Calculated properties

crystal	space group	case	experiment	method	remark	result
bcc Cs (110)/hexagonal BeO (11-20) interface	-	-	-	r²SCAN+rVV10	-	shortest interatomic distance across the interface 3.41 Å; interface dipole 0.42 eV
Au(001) on CaTiO3(100) (orthorhombic perovskite structure)	-	-	-	r²SCAN+rVV10 with HSE06 band edges	-	Schottky barrier height for electrons 0.51 eV
Na2PdO2	Immm	C on O's site	-	DD-RSH-CAM	further charges may be stable	(+2/+1) CTL above the VBM 1.53 eV; (+2/+1) CTL below the CBM 3.33 eV; (+1/0) CTL above the VBM 1.76 eV; (+1/0) CTL below the CBM 3.10 eV; (0/−1) CTL above the VBM 2.89 eV; (0/−1) CTL below the CBM 1.96 eV
Ba2ZrFeO6	Fm-3m	-	-	r2SCAN	-	unit cell dimension a 8.130 Å; ρ_calc 6.398 g/cm³; nearest-neighbor distance averaged over all atoms 2.162 Å
Ba12AgAu6	Im-3	-	-	r2SCAN	-	formation energy per atom -0.51 eV per atom
(100) In3AsS2 surface	No. 71	d_slab = 7.9 Å	-	PBEsol	-	calculated band gap 0.00 eV
Sr2MgPd4Ge3	No. 115	-	-	r2SCAN	metallic, and in good metals electrons carry most of the heat	ratio of bulk modulus to shear modulus 3.26; longitudinal wave velocity 4.18 km s⁻¹; transverse speed of sound 1.95 km s⁻¹; average acoustic velocity 2.20 km s⁻¹; characteristic Debye temperature Θ 241 K; κ_ph,min 0.61 W/m-K
La12Ni6Bi	No. 204	-	-	r2SCAN	-	electric field gradient (EFG) V_zz at lanthanum nuclei -5.80 ×10²¹ V/m²; EFG asymmetry parameter η at the La site 0.24; La quadrupolar coupling constant C_Q (absolute value) 28.9 MHz; maximum lanthanum nuclear quadrupole resonance (NQR) frequency 6.16 MHz; electric field gradient (EFG) V_zz at nickel nuclei 7.15 ×10²¹ V/m²; EFG asymmetry parameter η at the Ni site 0.49
KHo2CuSe4	Cmcm	at 600 K	-	r²SCAN+rVV10	-	phonon frequency at which cumulative κ_lat reaches 50% of the total 36 1/cm; phonon frequency at which cumulative κ_lat reaches 90% of the total 85 1/cm
alpha-zirconium oxyphosphate	No. 12	holes	-	HSE06 + spin-orbit coupling	-	thermopower at 900 K for a doping level of 1e+18 cm⁻³ 814 μV/K; thermopower at 900 K for a doping level of 1e+19 cm⁻³ 615 μV/K; thermopower at 900 K for a doping level of 1e+20 cm⁻³ 417 μV/K; thermopower at 900 K for a doping level of 1e+21 cm⁻³ 220 μV/K
Sc2Fe3Al	No. 194	-	-	r2SCAN	-	N(E_F) 0.67 per eV per atom
BaCoP2O7	No. 14	-	-	r²SCAN+U	-	calculated direct band gap 3.73 eV
W2Be2C3	No. 194	-	-	r2SCAN	-	ρ_calc 11.42 g/cm³; energy relative to the most stable decomposition products 14 meV atom⁻¹; energy of cohesion 6.84 eV per atom; total density of states (TDOS) at E_F 0.08 per eV per atom
LaNiIn	No. 189	-	-	r2SCAN	-	ρ_calc 7.74 g/cm³; energy relative to the most stable decomposition products 41 meV atom⁻¹; energy of cohesion 4.16 eV per atom; total density of states (TDOS) at E_F 0.94 per eV per atom
trigonal PtSe2 (0001)/NaCl-type NaH (100) interface	-	-	-	r²SCAN+rVV10	this method failed a lab check: work of separation	work of separation 0.298 J/m2
MgAg3Sn	No. 11	-	-	r2SCAN	-	rms electron velocity at the Fermi level 8.93 10⁵ m/s; plasma energy along the a direction 5.60 eV; b-axis plasma energy ħω_p 5.82 eV; c-axis plasma energy ħω_p 4.51 eV
Ni3Ge4	No. 12	-	-	r2SCAN	-	R(450 nm) 52 %; R(550 nm) 55 %; R(633 nm) 56 %; R(650 nm) 56 %
strontium scandate	No. 62	point defect Sc_Sr, optimal growth conditions for forming the defect	-	r²SCAN with HSE06 band edges	further charges may be stable	formation energy ΔE_f with the Fermi level at the center of the bandgap -0.38 eV
Nb3In	Pm-3n	-	volume = 18.64 Å³/atom (diffraction)	r2SCAN	-	average volume per atom 18.7 Å³ per atom
NpCuSbO	P4/nmm	+1.8% shear strain between [110] and [001]	-	CHGNet 0.3.0 (machine-learned potential)	doubtful: it relaxed to a cell whose proportions differ from the given one's by over 8%	E_strained − E_unstrained 0.249 meV atom⁻¹; τ_shear 0.230 GPa
NiRu3As4	No. 6	-	-	r2SCAN	-	N(E_F) 0.31 per eV per atom
CsAgFeF6	No. 62	-	-	r²SCAN+U	-	E above hull 0.0 meV atom⁻¹; ρ_calc 4.64 g/cm³
Tl2MoI6	R-3	-	-	r²SCAN+U+rVV10	-	Tl atomic magnetic moment μ(Tl) -0.05 μ_B; Mo atomic magnetic moment μ(Mo) 2.43 μ_B; I atomic magnetic moment μ(I) -0.10 μ_B
Tl2AgMnBr5	No. 36	-	-	r²SCAN+U+rVV10	-	energy width of the spin-wave spectrum 1.3 meV
Ca5Au4Bi	No. 123	-	-	r2SCAN	-	N(E_F) 0.57 per eV per atom
W3Si4O8S6	No. 189	-	-	r²SCAN+rVV10	-	magnetic moment per atom 0.00 Bohr magnetons per atom
Pd3Pt6Ag	No. 164	-	-	r2SCAN	-	saturation magnetization 0.15 T; spin polarization ratio at the Fermi level -27 %
SrPdTe	I41md	-	-	r²SCAN+rVV10 shifted to the HSE06 gap	-	RI at 589 nm (polarization ⊥ c) 3.80; refractive index for 589 nm light polarised parallel to the c-axis 4.56
Ge13Si16P3	No. 1	-	-	r2SCAN	-	N(E_F) 0.22 per eV per atom
Bi2MnSbO8	No. 65	-	-	r²SCAN+U	-	slope of ln(magnetic moment) vs. ln(volume) 0.54
Mn2HfSe6	No. 12	-	-	r²SCAN+rVV10	-	mean on-site interatomic force constant (IFC) for Mn 160 N/m; mean on-site interatomic force constant (IFC) for Hf 147 N/m; mean on-site interatomic force constant (IFC) for Se 116 N/m
Pd5Zn3	Cmmm	-	-	r2SCAN	-	shear modulus 48.8 GPa; Young's modulus of elasticity 133 GPa; transverse contraction ratio 0.36; ρ_calc 10.6 g/cm³; inverse volume compressibility 163 GPa; universal anisotropic index 2.7